compound  space group  case  method  remark  top zone-centre optical mode [cm-1]  lab value
fergusonite LaNbO4  C2/c  -1% biaxial strain in the (010) plane  GGA-PBEsol  without LO-TO splitting  788  unstrained LaNbO4 (monoclinic fergusonite, C2/c): highest zone-centre phonon = 803.4 cm⁻¹ (powder, 300 K, Raman spectroscopy)
tetragonal In4BiSb3  #107  -  HSE06+D3(BJ)  without LO-TO splitting  159  -
SrAgAuGe2  I-4m2  -  GGA-PBEsol  without LO-TO splitting  221  -
orthorhombic PtRh2  #63  -  PET-OMAD-S (machine-learned potential)  without LO-TO splitting  219  -
LaNiO2  P4/mmm  -1.6% biaxial strain in the (001) plane  PET-OMat-S (machine-learned potential)  without LO-TO splitting  578  -
monoclinic Ge7Si9  #6  -  r²SCAN  without LO-TO splitting  491  -
cubic LaAg  #221  lattice parameters set to LaIn values  r²SCAN  without LO-TO splitting  72  -
rhombohedral Ag6Cu  #148  -  LDA  without LO-TO splitting  199  -
tetragonal CaAgSeF  #129  -  r²SCAN  without LO-TO splitting  310  -
Pd5Pt  P4/mmm  -  MACE-MPA-0 (machine-learned potential)  without LO-TO splitting  196  -
cubic K2HfF6  #225  -  r²SCAN  has imaginary modes; without LO-TO splitting  604  -
trigonal Ba3Mn2WO9  #164  -  r2SCAN+U  has imaginary modes; without LO-TO splitting  801  -